First-principles data

Within GGA-PBEsol, gamma-CuTi-type AgTi ((001)-plane biaxial strain: -1.5%) is found to have a lattice parameter a of 2.824 angstrom, a unit-cell edge length c of 8.221 angstrom, a density of 7.887 g/cm^3, a nearest-neighbor distance averaged over all atoms of 2.792 angstrom, a shortest Ag nearest-neighbour distance of 2.824 angstrom and a maximum distance from Ag to its first-shell neighbors of 2.906 angstrom. As measured, unstrained AgTi (P4/nmm) has a = 2.903 Å. Within GGA-PBEsol, hcp Cd is found to have a lattice parameter a of 2.941 angstrom, a unit-cell edge length c of 5.638 angstrom, a density of 8.842 g/cm^3 and a nearest-neighbor distance averaged over all atoms of 2.941 angstrom. Experimentally, it has a = 2.973, c = 5.605 Å (hcp, 293 K) and a density of 8.64 g/cm³ (given as specific gravity). Within GGA-PBEsol, rhombohedral AlInO$_3$ [R3m, no. 160] is found to have a lattice parameter a of 3.242 angstrom, a unit-cell edge length c of 17.93 angstrom, a density of 5.791 g/cm^3, a nearest-neighbor distance averaged over all atoms of 1.938 angstrom, a shortest O nearest-neighbour distance of 1.872 angstrom and a maximum distance from O to its first-shell neighbors of 1.898 angstrom. Within GGA-PBEsol, tetragonal PTa [I4$_1$md, no. 109] (2 GPa) is found to have a lattice parameter a of 3.302 angstrom, a unit-cell edge length c of 11.25 angstrom, a density of 11.48 g/cm^3, a nearest-neighbor distance averaged over all atoms of 2.504 angstrom, a shortest Ta nearest-neighbour distance of 2.504 angstrom and a maximum distance from Ta to its first-shell neighbors of 2.513 angstrom. Experiment gives PTa (body-centred tetragonal, non-centrosymmetric, I41md) at ambient pressure a = 3.32, c = 11.34 Å (single crystal, 300 K, x-ray diffraction). Experiment gives PTa (tetragonal, I41md) at ambient pressure a density of 11.15 g/cm³. Within rev-vdW-DF2, CrMoO6 [P21/m] (-2.25% biaxial strain in the (001) plane) is found to have a lattice parameter a of 3.950 angstrom, a b lattice parameter of 3.495 angstrom, a unit-cell edge length c of 14.16 angstrom, a density of 4.144 g/cm^3, a nearest-neighbor distance averaged over all atoms of 1.705 angstrom and a shortest Mo nearest-neighbour distance of 1.684 angstrom. Within GGA-PBEsol, antifluorite Li$_2$S (remark: doubtful) is found to have a lattice parameter a of 5.695 angstrom. Experimentally, Li2S (Fm-3m) has a = 5.708 Å (antifluorite). pyrite-type MgTe$_2$ [Pa$\bar{3}$, no. 205] was studied in GGA-PBEsol, where its lattice parameter a equals 7.000 angstrom, its density equals 5.414 g/cm^3 and its nearest-neighbor distance averaged over all atoms equals 2.822 angstrom. Experiment gives it a = 7.025 Å (diffraction). tetragonal HfN$_3$TiZr [I4mm, no. 107] was studied in GGA-PBEsol, where its lattice parameter a equals 3.141 angstrom, its unit-cell edge length c equals 13.32 angstrom, its density equals 9.089 g/cm^3 and its nearest-neighbor distance averaged over all atoms equals 2.167 angstrom.